According to GW (G₀W₀@r²SCAN), ZnPt3O6 in Cmmm has a calculated Eg of 1.18 eV. At the DD-RSH-CAM with spin-orbit coupling level, ZnBe2O3 in Imm2 shows a calculated Eg of 7.01 eV. According to HSE, MgCd3O4 in P-43m has a calculated Eg of 1.83 eV. At the HSE level, Ti3Fe2Ga3 in P-62m shows a calculated Eg of 0.00 eV. At the r²SCAN level, Ta4C2PS in P-6m2 shows a calculated Eg of 0.00 eV. According to B3LYP, CdI2-type GeI2 in P-3m1 (geometry optimized at the r²SCAN+rVV10 level) (remark: it relaxed far from the starting structure) has a calculated Eg of 3.06 eV. As measured, it has a band gap of 2.59 eV (optical measurement). At the HSE level, Ag3OF in C2/m shows a calculated Eg of 0.56 eV. At the MS0 level, AgAlO2 in P6_3/mmc shows a calculated Eg of 1.69 eV. When AgAlO2 (Pna21) is measured, the band gap is 2.83 eV.